Computed values

crystal, symmetry, case, method, remark, result, experimental value
Hf3TiN4, Pm-3m, "(110) surface, ending in half a plane of Hf2N2 over HfTiN2", r²SCAN, -, work function 2.5 eV, -
Be2PO3N, No. 11, -, HSE06, -, calculated least direct gap 6.75 eV, -
InGaN2 (010) [wurtzite (10-10)] covered by AuSn (10-10), -, -, r²SCAN+rVV10 with HSE06 band edges, this method failed a lab check: a barrier's change between two metals on one substrate, electron barrier 0.07 eV; hole barrier 1.52 eV, -
BiKGeS4, No. 14, -, r²SCAN+rVV10, -, "rms displacement at 298 K (Ge, a) 0.098 Å; rms displacement at 298 K (Ge, b) 0.111 Å; rms displacement at 298 K (Ge, c) 0.118 Å; rms displacement at 298 K (S, a) 0.125 Å; rms displacement at 298 K (S, b) 0.139 Å; rms displacement at 298 K (S, c) 0.133 Å", -
Ga4InAu3Sr2, No. 115, -, r²SCAN, -, quadrupole coupling size (In) 166 MHz; highest NQR line (In) 27.6 MHz, -
CaMgGe, P-62m, +0.8% uniaxial strain along [0001], GGA-PBEsol, -, reflectance at 589 nm 60.53 %; refractive index at 589 nm 4.206; extinction coefficient at 589 nm 3.941; refractive index at 193 nm 0.794; extinction coefficient at 193 nm 1.798, -
In4BaF12, No. 229, -, HSE06, -, calculated band gap with spin-orbit coupling 0.00 eV, -
Ir2RuCr, No. 123, -, r²SCAN, -, permittivity at 633 nm (ε1) 7.5; permittivity at 633 nm (ε2) 42, -
Al7GaZn4, No. 164, -, r²SCAN, -, permittivity at 633 nm (ε1) -45; permittivity at 633 nm (ε2) 31, -
InAuAg, No. 107, -, r²SCAN, -, width of hyperbolic range 0.00 eV; mean interband ε2 from 800 to 2500 nm 33, -
Mg2Cs3Cl7, No. 139, -, r²SCAN+rVV10, -, volume 29 Å³ per atom, volume 27.95 Å³/atom (diffraction)
La4Cu3Si, Pmm2, -, r²SCAN, -, nearest neighbours (Cu–Si) 2.51 Å; nearest neighbours (Cu–Cu) 2.52 Å; nearest neighbours (La–Cu) 3.07 Å; nearest neighbours (La–Si) 3.14 Å, -
rubidium niobate (RbNbO3), No. 99, Ti-on-Nb substitution, r²SCAN with HSE06 band edges, further charges may be stable, unpaired electrons (charge 0) 1; unpaired electrons (charge -1) 0.00, -
P3121 IrGe4(10-10) on Pm-3n Nb3Te(111), -, -, r²SCAN+rVV10, -, work of separation 3.52 J/m²; shortest distance across 2.57 Å; contact potential 0.929 eV, -
Ni0.5B0.34W0.1Ta0.06 glass, -, -, r²SCAN, a learned potential made the glass; this method failed its lab check, total thermal conductivity (100 K) 1.85 W/(m K); total thermal conductivity (150 K) 2.63 W/(m K); total thermal conductivity (200 K) 3.35 W/(m K); total thermal conductivity (250 K) 4.05 W/(m K); total thermal conductivity (400 K) 6.11 W/(m K); total thermal conductivity (500 K) 7.50 W/(m K), -
strontium lutetium oxide (SrLu2O4), No. 63, -, r²SCAN, -, nearest neighbours (Lu–O) 2.15 Å; nearest neighbours (Sr–O) 2.43 Å, -
OsNbO4, P21, -, r²SCAN, -, calculated band gap 0.0 eV, -
Sn2Mg3La, No. 12, -, r²SCAN, -, plasma frequency 2.72 eV; rms Fermi velocity 4.02 ×10⁵ m/s; resistivity times mean free path 29.9 ×10⁻¹⁶ Ω m²; lowest plasma frequency 2.27 eV; highest plasma frequency 3.13 eV; resistivity times mean free path along best axis 23.4 ×10⁻¹⁶ Ω m², -
B20 osmium monosilicide, -, "temperature: 600, bands: hse06, carriers: holes, doping: 19", "AMSET without the carriers' screening of phonons (r²SCAN's bands fitted to HSE06's, with spin-orbit coupling)", -, mobility of holes at 600 K by AMSET 37 cm²/(V s); mobility of holes at 600 K by AMSET along the second-best axis 37 cm²/(V s); share of polar phonons in the pure crystal's scattering of holes at 600 K 90 %; rate at which polar phonons scatter holes in the pure crystal at 600 K 41.1 per ps; mobility with 10¹⁹ holes per cm³ at 600 K by AMSET 32 cm²/(V s); conductivity with 10¹⁹ holes per cm³ at 600 K by AMSET 52 S/cm, -
Ba4Zr3O10, I4/mmm, -, MACE-MPA-0 (machine-learned potential), without LO-TO splitting, highest zone-center phonon 702 cm⁻¹, -
Pd2SrAs2, No. 139, -, PET-OMat-S (machine-learned potential), -, lowest optical phonon at the zone centre (negative if imaginary) -32.90 cm⁻¹, -
PuLiKO3, No. 11, -, r²SCAN+U, -, energy above hull 48 meV/atom; density 5.85 g/cm³, -
CuLa3GeS7, No. 173, "neutral vacant Ge site, μ_Ge at the Ge-rich limit", r²SCAN, -, change of net moment 0.0 μB, -
BiHF10B2, No. 11, -, r²SCAN+rVV10, -, volume 12 Å³ per atom, -
SrAl4, I4/mmm, -, r²SCAN, -, vibrational free energy (50 K) 38 meV/atom; vibrational free energy (100 K) 35 meV/atom; vibrational free energy (200 K) 20 meV/atom; vibrational free energy (298 K) -6 meV/atom; vibrational free energy (600 K) -126 meV/atom; vibrational free energy (1000 K) -344 meV/atom, -
orthorhombic bismuth(III) selenide, -, "Bi on the Se site, Wyckoff 4c, x = 0.22, y = 0.25, z = 0.3", r²SCAN+rVV10 with HSE06 band edges, further charges may be stable, transition level above valence band (+3/+1) 0.70 eV; transition level below conduction band (+3/+1) 0.83 eV; transition level above valence band (+1/-1) 0.93 eV; transition level below conduction band (+1/-1) 0.60 eV, -
Cu0.75Ag0.25GaS2, No. 122, random-alloy phase, HSE06, -, calculated band gap with spin-orbit coupling 2.08 eV; calculated gap bowing 0.45 eV, -
RuMgSb, No. 62, -, r²SCAN, -, mean Bader basin volume (Mg) 6.5 Å³; mean Bader basin volume (Ru) 23.3 Å³; mean Bader basin volume (Sb) 27.5 Å³, -
cesium tellurite (Cs2TeO3), No. 150, holes, HSE06 + SOC, -, Seebeck coefficient at 300 K (doping 1e+18 per cm³) 713 μV/K; Seebeck coefficient at 300 K (doping 1e+19 per cm³) 515 μV/K; Seebeck coefficient at 300 K (doping 1e+20 per cm³) 318 μV/K; Seebeck coefficient at 300 K (doping 1e+21 per cm³) 132 μV/K, -
Al7GaO12, No. 148, "vacant Al site, Wyck. 18f, x/a = 0.0, y/b = 0.5, z/c = 0.15", HSE06, -, transition level above valence band (-1/-2) 1.90 eV; transition level below conduction band (-1/-2) 5.55 eV; transition level above valence band (-2/-3) 2.40 eV; transition level below conduction band (-2/-3) 5.05 eV, -
AuCs2Br7, No. 139, -, r²SCAN+rVV10, -, mean Bader basin volume (Cs) 42.2 Å³; mean Bader basin volume (Au) 19.3 Å³; mean Bader basin volume (Br) 36.2 Å³, -
TaP, I41md, -, r²SCAN + SOC, "The undoped crystal's own electrons and holes change the coefficient by 10 μV/K or more up to 10²⁰ per cm³ at 300 K, up to 10²⁰ at 600 K and up to 10²¹ at 900 K, and the second set's often at heavier doping and lower temperature too. Those values, of which some even have their sign reversed, hang on the overlap, and on giving electrons and holes the same relaxation time. r2SCAN can close a real gap. HSE06 gives these bands no gap", "undoped Seebeck coefficient (a, 300 K) -13 μV/K; undoped Seebeck coefficient (a, 600 K) -16 μV/K; undoped Seebeck coefficient (a, 900 K) -17 μV/K; undoped Seebeck coefficient (c, 300 K) -9 μV/K; undoped Seebeck coefficient (c, 600 K) -39 μV/K; undoped Seebeck coefficient (c, 900 K) -47 μV/K", -